Simulation summary

Calculations on Pb_In (site 5 of 7) in In7P6Sb (space group Cm) (1 of 21 replaced) with r2SCAN+rVV10 (remark: doubtful) yield a net spin magnetic moment per cell of 0.250 Bohr magnetons and a largest atomic spin magnetic moment of 0.049 Bohr magnetons. Calculations on SrS2(001) on BaS(100) with r2SCAN+rVV10 yield a work of separation of 0.383 J m-2, a closest atomic contact across the interface of 3.29 angstrom and an interface dipole potential of 0.426 eV. Calculations on Ca2Cu4In3 (space group Cmce) with r2SCAN meta-GGA yield a worst-axis resistivity scaling figure of merit ρ_0 × λ of 17.4 ×10⁻¹⁶ Ω m². Calculations on delafossite PdCrO2 with r2SCAN+D4 yield a spin magnetic moment μ_S on the chromium atom of 2.37 Bohr magnetons. As measured, PdCrO2 (R-3m) has an ordered moment of 2.2 μB (for Cr, at 2 K, by neutron diffraction, on a single crystal). Calculations on W2Nb (space group Cmmm) (at the lattice parameters of W2Re) with HSE06 hybrid DFT yield a wavenumber of the lowest-lying optical phonon at the Brillouin zone centre (negative if imaginary) of 134.7 cm-1. Calculations on Sr2NF (space group R-3m) with PET-MAD-S 1.6 (machine-learned potential) yield a wavenumber of the lowest-lying optical phonon at the Brillouin zone centre (negative if imaginary) of 109.0 cm-1, an isotropic average of the lattice thermal conductivity tensor at 300 K of 3.042 W/(m K), a lattice thermal conductivity κ_⊥ (normal to c) at 300 K of 3.768 W/(m K), a lattice thermal conductivity κ_L along c at 300 K of 1.589 W/(m K) and an orientation-averaged phonon thermal conductivity at 300 K for isotopically pure material of 3.046 W/(m K). Calculations on V6Ga2C (space group I4/mmm) with SevenNet-l3i5 (machine-learned potential) (remark: doubtful: it relaxed to a cell whose proportions differ from the given one's by over 8%) yield a mean atomic volume of 13.0 Å3/atom. With r2SCAN meta-GGA, we obtain for Zr6PdZn (space group Pm-3) a density of states at the Fermi level of 1.27 per eV per atom. Calculations on CeMn3Cr4O12 (space group Im-3) with r2SCAN+U yield a VB effective density of states at 300 K of 5e+20 cm⁻³, a splitting between the top valence band and the next same-spin band of 2.49 eV and an energy separation between the spin-up and spin-down valence-band maxima of 0.95 eV. With r2SCAN meta-GGA, we obtain for Sc3N2S (space group P-3m1) a T_vis of a 10 nm film of 82 %, a bandwidth of hyperbolic dispersion of 0.63 eV and an average interband contribution to Im(ε) in the 800–2500 nm range of 9.0. Calculations on La3Mg7Rh4 (space group C2/m) with r2SCAN meta-GGA yield a mean atomic volume of 21.7 Å3/atom. With r2SCAN meta-GGA, we obtain for neutral Ge_Ni in CoNiZnGe (space group F-43m) (supercell size: 32 atoms, reference: pure elements) a formation enthalpy of 3.35 eV.